Calculated properties

B2 ZrRu in Pm-3m; r²SCAN+rVV10; volume: 17.2 Å³ per atom; vs experimental value: volume 17.16 Å³/atom (diffraction)
zinc-blende BeSe in F-43m; PBEsol+D3+SOC; calculated band gap: 2.30 eV; vs experimental value: band gap 4.0 eV